DFT results

- tetragonal Mg2Sb [I4/mmm]: r2SCAN meta-GGA average Bader volume of Mg 9.5 Å3, average Bader volume of Sb 51.2 Å3
- monoclinic AgCoTe4 [C2/m]: HSE06 hybrid DFT calculated electronic band gap E_g with SOC included 0.00 eV
- hexagonal Li3Sb [P6_3/mmc]: DD-RSH-CAM calculated lowest direct bandgap 2.596 eV; vs lab value: Li3Sb (Fm-3m): smallest direct gap 3.1 eV (film, optical)
- tetragonal Mg4Pd15Bi [P4/mmm]: r2SCAN meta-GGA bulk elastic modulus 144 GPa
- cubic ScFe4Au [F-43m]: DFT (PBEsol) formation enthalpy -0.17 eV/atom
- monoclinic Na2ZrMo3O12 [C2/c]: r2SCAN meta-GGA elastic constant C44 39.2 GPa, elastic constant C55 28.7 GPa, elastic constant C66 25.2 GPa, elastic constant C15 -7.4 GPa, elastic constant C25 -8.7 GPa, elastic constant C35 -6.4 GPa
- Cu2HgGeSeS3 [Cm], holes: r2SCAN + spin-orbit coupling (remark: The undoped crystal's own electrons and holes change the coefficient by 10 μV/K or more up to 10¹⁸ per cm³ at 300 K, up to 10¹⁹ at 600 K and up to 10²⁰ at 900 K, and the second set's often at heavier doping and lower temperature too. Those values, of which some even have their sign reversed, hang on the gap, and on giving electrons and holes the same relaxation time. r2SCAN usually makes a gap too narrow. HSE06 gives these bands a gap of 0.95 eV) (PF/τ)_max (300 K) 16 ×10¹⁰ W/(m K² s), (PF/τ)_max (600 K) 46 ×10¹⁰ W/(m K² s), (PF/τ)_max (900 K) 71 ×10¹⁰ W/(m K² s)
- orthorhombic YCuSnSe2S [Cmcm]: r2SCAN meta-GGA (remark: has imaginary modes; without LO-TO splitting) ω_max(Γ) 282 1/cm
- cubic V2SiO4 [Fd-3m]: Boltzmann equation in r2SCAN+U off-diagonal share of the phonon thermal conductivity at 300 K in an r2SCAN+U BTE calculation 1.46 %, mean phonon Γ/ω at 300 K (r2SCAN+U BTE) 0.64 %
- monoclinic Y2Ga5 [C2/m]: r2SCAN meta-GGA C_abs/V of a small sphere in water (400–700 nm) 11 μm²/μm³, C_abs/V of a small sphere in water (700–1350 nm) 4.3 μm²/μm³
- monoclinic YSb3S6 [P2_1/m]: r2SCAN+rVV10 E above hull 4 meV per atom, cohesive energy (E_coh) 3.96 eV/atom, volumetric mass density 4.40 g/cm^3, ΔH_f (incl. SOC) -0.835 eV/atom
- triclinic C10H13Cl3S2Se [P-1]: r2SCAN+rVV10 E above hull 103 meV per atom, cohesive energy (E_coh) 4.29 eV/atom, volumetric mass density 1.80 g/cm^3